Calculated properties

Calculations on Au2ScInS4 (P222_1) with PET-MAD-S 1.6 (machine-learned potential) yield a V/N of 24 Å³ per atom.
With HSE06+D3(BJ), we obtain for AgSbS16F6 (C2/c) (at 0.5 GPa) a V/N of 20 Å³ per atom. Measurements on AgSbS16F6 (C2/c) at ambient pressure find a volume of 21.92 Å³/atom (diffraction).
Calculations on Pd2CuIn (P4/mmm) with SCAN yield a V/N of 15 Å³ per atom.
With r2SCAN+D3(BJ)-ATM, we obtain for TiSi2C3 (P3m1) a V/N of 11 Å³ per atom.
Calculations on Ga4SbAs3 (P-43m) with r²SCAN yield a V/N of 24 Å³ per atom.
Calculations on BeZn5S4Te2 (P3m1) with PET-MAD-S 1.6 (machine-learned potential) yield a V/N of 21 Å³ per atom.
Calculations on NaLiCoCl4 (C2) with r2SCAN+U+rVV10 yield a V/N of 22 Å³ per atom.
With DFT-LDA, we obtain for GaGeTe (C2/m) (+1.5% uniaxial strain along [100]) a V/N of 27 Å³ per atom.